DFT results

| Compound | Symmetry | System | Theory | Remark | Result | observed |
|---|---|---|---|---|---|---|
| CrNi14Pt | P4/mmm | - | r²SCAN | - | Ni–Ni nearest-neighbor distance 2.45 angstrom; Cr–Ni nearest-neighbor distance 2.50 angstrom; Ni–Pt nearest-neighbor distance 2.50 angstrom | - |
| NiTcAsO7 | P-3 | start: HSE06 | G0W0@HSE06 | - | bandgap from single-shot GW on top of HSE06 5.43 eV; minimum spin-conserving direct band gap (HSE06+G0W0) 5.46 eV; spin splitting of the conduction band edge (HSE06+G0W0) 0.00 eV; VBM spin splitting (G0W0, HSE06 starting point) 0.00 eV | - |
| Sb2TeSe2(0001) covered by hexagonal MoTe2(0001) | - | - | r²SCAN+rVV10 with HSE06 band edges | - | valence band offset Ev(MoTe2) − Ev(Sb2TeSe2) -0.116 eV; conduction band offset Ec(MoTe2) − Ec(Sb2TeSe2) 0.589 eV | - |
| SrGeSSe | P4/mmm | - | PBEsol | - | directionally averaged hole effective mass (harmonic mean) 0.126 m0 | - |
| Ni2Se3 | R-3 | -1% equibiaxial strain in (0001) | PBEsol+DMFT | - | largest persistent d-electron local moment in the paramagnet 0.147 μ_B; maximum instantaneous local moment of a d shell 1.087 μ_B; QP mass enhancement 1.238 | - |
| NpNbO4 | C2/c | - | r²SCAN | - | magnetization M 0.0 μB/atom | - |
| rutile SnO2 | - | -0.75% equibiaxial strain in (100) | HSE06 | - | volume 12 Å3/atom | unstrained SnO2 (P42/mnm): volume = 11.92 Å³/atom (diffraction) |
| Na2MoBr6 | R-3 | [11-20] axis strained uniaxially by -3% | PBEsol+SOC | - | DOS within ~0.2 eV of EF 0.591 states/eV per atom; largest atomic spin magnetic moment 1.685 μ_B; magnitude of the largest atomic orbital magnetic moment 0.152 μ_B | - |
| C8H4FN3O3 | P-1 | - | r²SCAN+rVV10 | - | number of electrons in occupied 2p states per C atom 2.5; normalized first moment of the occupied C 2p projected density of states about the VBM -5.48 eV; number of electrons in occupied 1s states per H atom 0.6; normalized first moment of the occupied H 1s projected density of states about the VBM -6.45 eV; number of electrons in occupied 2p states per O atom 4.5; normalized first moment of the occupied O 2p projected density of states about the VBM -3.35 eV | - |
| LaCeTi2O6 | Pmn2_1 | - | r²SCAN+U | - | avg. Bader charge (La) 2.12 e; avg. Bader charge (Ce) 2.10 e; avg. Bader charge (Ti) 2.05 e; avg. Bader charge (O) -1.38 e | - |
| Cu3Au3Nb2Se8 | P222 | - | r²SCAN | - | ΔEf -0.5 eV per atom | - |
| Sr2AlNbO6 | Fm-3m | +3% uniaxial strain along [111] | PBEsol | without LO-TO splitting | highest optical phonon frequency at Γ 819 cm⁻¹ | - |
| Ca2Co12P7 | P-6 | - | r²SCAN | - | Co–P nearest-neighbor distance 2.12 angstrom; Ca–P nearest-neighbor distance 2.79 angstrom | - |
| Y2Pd3 | Immm | - | r²SCAN | - | CIELAB lightness 72; color coordinate a* -1; b* (CIELAB color) 2; CIELAB chroma C* 2 | - |
| TiNbS4 | C2/m | - | r²SCAN+rVV10 | - | elastic constant C44 60.8 GPa; elastic constant C55 38.8 GPa; elastic constant C66 21.8 GPa; elastic constant C15 -10.1 GPa; elastic constant C25 -5.8 GPa; elastic constant C35 -41.6 GPa | - |
| InGeTe3 | R-3 | at 600 K | r²SCAN+rVV10 | - | intragranular κ_lat along the a axis (grain size 100 nm) 0.95 W/m·K; κL ∥ b (within one 100 nm grain) 0.95 W/m·K; lattice thermal conductivity along the c axis within a single 100 nm grain 0.26 W/m·K | - |